Simulation summary

## NaIn2 (space group Fd-3m)
PBEsol results
lowest optical phonon at the zone centre (negative if imaginary): 27.72 cm⁻¹
electron-phonon coupling constant λ: 1.081
electrons' mean free path at 300 K: 4.813 nm

## Bi2Ti2SnAs2O12 (space group R3)
r2SCAN results
magnetic moment: 0.00 μB per atom

## LuAlGeO5 (space group Pbam)
r2SCAN results
hole mass in the heaviest direction: 31.41 mₑ
holes' distance to the next band at their edge: 0.08 eV
electrons' least distance to the next band, among the states near their edge: 0.89 eV
holes' least distance to the next band, among the states near their edge: 0.00 eV
distance from the electrons' edge to the other spin's: 0.00 eV
distance from the holes' edge to the other spin's: 0.00 eV

## Heusler TmPd2In
r2SCAN results
formation energy: -0.91 eV per atom

## Sr2PbTiO6 (space group P2_1/c)
r2SCAN results
electronic permittivity by r2SCAN: 5.27

## AcTaO4 (space group C2/c)
HSE06 results
calculated least direct gap: 6.09 eV

## β-NiZn (space group Pm-3m)
r2SCAN results
density of states within about 0.2 eV of the Fermi level: 0.565 states/eV per atom
mean Fermi velocity: 4.546 10⁵ m/s

## TiNi2Be3 (space group P6/mmm)
a learned potential, which relaxed it where DFT didn't results
volume, as a learned potential alone relaxes it: 10.36 Å³ per atom
formation energy, as a learned potential alone relaxes it: -0.362 eV per atom
energy above rivals, as a learned potential alone relaxes it: 50 meV per atom

## HfGe (space group P-3m1), arsenic on the germanium site (As_{Ge}), dopant: As, 5.56%
PBE results
density of states within about 0.4 eV of the Fermi level: 0.660 states/eV per atom

## LuAuGe (space group P6_3mc), under biaxial strain of +1.5% in the (0001) plane
PBEsol results
remark: doubtful
resistivity from phonons at 300 K (in the basal plane): 46.44 μΩ cm
resistivity from phonons at 300 K (along c): 113.9 μΩ cm
electron-phonon coupling constant λ: 0.148
electrons' mean free path at 300 K: 16.19 nm
expt.: unstrained LuAuGe (P63mc): resistivity 90 μΩ cm (polycrystal, 300 K)

## Ba2CaCu2HgO6 (space group P4/mmm)
r2SCAN results
largest atomic moment: 0.47 μB
magnetisation: 0.00 T
lead of parallel spins over the best other order: -42 meV per magnetic atom

## delafossite CuInO2, under 3 GPa pressure
LDA results
lowest optical phonon at the zone centre (negative if imaginary): 122.3 cm⁻¹

## B2AsSb (space group R3m)
HSE06@PBE results
calculated band gap: 1.26 eV

## MgMn2Cr2Se6 (space group R-3), transition: Curie
r2SCAN fit to orders, Monte Carlo results
Curie temperature by the fit to orders: 184 K

## V3CrP4 (space group P-6m2)
r2SCAN results
magnetic moment: 0.00 μB per atom

## LiYI4 (space group P2/m)
r2SCAN+rVV10 results
density-of-states mass of the electrons: 1.68 mₑ
electron mass in the lightest direction: 0.37 mₑ
electron mass in the heaviest direction: 26.65 mₑ
electrons' distance to the next band at their edge: 1.44 eV
density-of-states mass of the holes: 2.62 mₑ
hole mass in the lightest direction: 0.63 mₑ